MoIr2Pt (Ama2) by DFT-r2SCAN -> wavelength of the dip in reflectivity 660 nm, reflectivity at the dip 60 %
Y3CuSnSe7 (P63) by DFT-HSE06 -> computed E_g 2.00 eV
magnesium orthogermanate (Mg2GeO4) (#74) by DFT-PBEsol -> bulk modulus K 154 GPa; vs experimental value: Mg2GeO4 (Pnma): bulk modulus 120 GPa (Brillouin spectroscopy)
Mn5MoV4 (#123), (110)-oriented surface, 8.1 Å film by DFT-HSE06 -> computed E_g 0.00 eV